Simulation summary

Within hybrid DFT (HSE06), Tl4GeTe3 (Cc) is found to have a calculated Eg^dir of 0.74 eV and a calculated Eg^SOC of 0.39 eV. TiMoN2 (P-6m2) was studied in DFT (PBEsol) (remark: doubtful), where its ab-plane electron-phonon resistivity at 300 K equals 32.70 μΩ-cm, its c-axis electron-phonon resistivity at 300 K equals 110.3 μΩ-cm, its electron-phonon coupling constant λ equals 0.197 and its electronic mean free path at T = 300 K equals 6.600 nm. Co2As (P-62m) was studied in DFT (r2SCAN), where its ΔEf equals 0.0 eV/atom. Measurements on Co2As (phase not stated) find a formation enthalpy of -0.195 eV/atom (298 K). Within DFT (PBEsol), NaRh2Si2 (I4/mmm) is found to have an intrinsic resistivity at 300 K of 18 μΩ-cm. Within r²SCAN+rVV10, CsKSr2Cl6 (Immm) is found to have a calculated Eg^dir of 5.81 eV. Within PBE+D3(BJ), a sheet of TaSnSe2S2 (Pm) (2 monolayers) is found to have a cleaving energy of 0.4 J/m^2. AcRu2In2B (P4/mmm) was studied in r²SCAN with the coupling to phonons, where its electronic heat capacity coefficient γel (r2SCAN functional) equals 4.33 mJ/(mol K²). ReO3 (P6_322) was studied in DFT (PBEsol), where its electrical resistivity anisotropy ratio (max/min) equals 1.27, its phonon contribution to the resistivity at T = 300 K along the best-conducting axis equals 12.64 μΩ-cm and its resistivity of a square wire of width 8 nm at 300 K equals 38.9 μΩ-cm. Within r²SCAN+U, CoSnF8 (C2) is found to have an atomic volume of 12 Å^3/atom. Within GW (G0W0@PBE), ordered In0.5Al0.5P (P3m1) (-0.8% equibiaxial strain in (0001)) is found to have a calculated minimum direct energy gap of 2.360 eV. In the lab, In0.5Al0.5P (alloy, F-43m) shows a smallest direct gap of 2.61 eV (film, 6e+17 carriers per cm³, p-type cladding layer in laser structure, photoreflectance). ordered GeS0.5Te0.5 (R3m) (-0.75% equibiaxial strain in (0001)) was studied in rev-vdW-DF2, where its strain perpendicular to the (0001) plane equals 0.870 %. Within DFT (PBE), LuTh2Al6 (P6/mmm) is found to have an atomic volume of 23 Å^3/atom. Li6MoAs3 (C2/m) was studied in DFT (r2SCAN), where its ΔEf equals -0.6 eV/atom. Ti2CAs (R-3m) was studied in DFT (r2SCAN), where its Debye temperature (elastic) equals 548.6 K. Co5Ga3 (P4/mmm) (double counting: fixed, kelvin: 600) was studied in PBEsol+DMFT at 600 K with a fixed double counting, paramagnetic, where its Eg (DMFT, paramagnetic) equals 0.0 eV, its DMFT mass enhancement equals 2.5, its DMFT Sommerfeld coefficient per mole of formula units equals 117.9 mJ/(mol K²), its DMFT long-time local moment along one axis in the paramagnetic state, maximum over sites equals 0.8 μ_B and its largest equal-time local moment ⟨m_z²⟩^(1/2) from dynamical mean-field theory (DMFT) equals 1.56 μ_B. Within DFT (PBEsol), MgGeN2 (R3m) (-0.75% equibiaxial strain in (0001)) is found to have a bulk modulus K of 146 GPa. Within rev-vdW-DF2, Ge8SSe4Te3 (Pm) (+4.5% uniaxial strain along [010]) is found to have an average electron effective mass of 0.41 mₑ. Y4Sc3As3 (P63mc) was studied in DFT (PBE), where its net spin moment equals 0.1 μ_B/atom. Within PBE0@PBE, ordered ZnSe0.5Te0.5 (P-4m2) is found to have a calculated Eg of 2.6 eV. Experimentally, ZnSe0.5Te0.5 (alloy, F-43m) has a band gap of 2.3 eV. Within PET-MAD-S 1.6 (machine-learned potential), AlB2N2P (I-4m2) is found to have an atomic volume of 9 Å^3/atom. VWC (Pmn2_1) was studied in DFT (r2SCAN), where its atomic volume equals 12 Å^3/atom. Within DFT (r2SCAN), Ta2VN3 (P-6) is found to have a lowest q = 0 optical phonon frequency ν_opt (minus sign if imaginary) of 152.7 cm^-1. BiCuSBr2 (Cmcm) was studied in r²SCAN+rVV10, where its net spin moment equals 0.0 μ_B/atom. β-Sn (I4_1/amd) (under 4 GPa) was studied in DFT (PBE), where its calculated Eg equals 0.0 eV. In the lab, Sn (I41/amd) at ambient pressure shows a band gap of 0 eV (a metal, no gap). Within PBE+D3(BJ), a sheet of TiSnSSe3 (Pm) (3 monolayers) is found to have a cleaving energy of 0.4 J/m^2. NaCl-type BaSe was studied in DFT (PBE), where its average electron effective mass equals 0.42 mₑ. Within DFT (PBE), WS2 (P31m) is found to have a calculated Eg^dir of 0.76 eV. When WS2 (P63/mmc) is measured, the smallest direct gap is 1.97 eV (spectroscopic ellipsometry). Within DFT (r2SCAN), the point defect H(i) in AlB2-type NbB2 is found to have an Eb of one added H atom of -2.35 eV, an effective volume of one added hydrogen atom of 3.0 Å3 and a total magnetic moment of the cell with one extra H atom relative to the pristine cell of 0.00 μ_B. nitronium nitrate (N2O5) (P6_3/mmc) was studied in hybrid DFT (HSE06), where its calculated Eg^dir equals 3.32 eV. Within DFT (r2SCAN), K2Mn2SbP (P4mm) is found to have a calculated Eg of 1.0 eV. ordered Ga0.5Al0.5As (R-3m) was studied in DFT (PBEsol), where its ΔEf equals -0.1 eV/atom. Ba8Zr3O14 (P2/c) (temperature: 300) was studied in Boltzmann equation in r²SCAN, where its average frequency-normalised phonon linewidth at 300 K (Boltzmann transport, r2SCAN) equals 7.5 % and its relative coherence contribution to the lattice thermal conductivity at 300 K (BTE, r2SCAN) equals 44 %.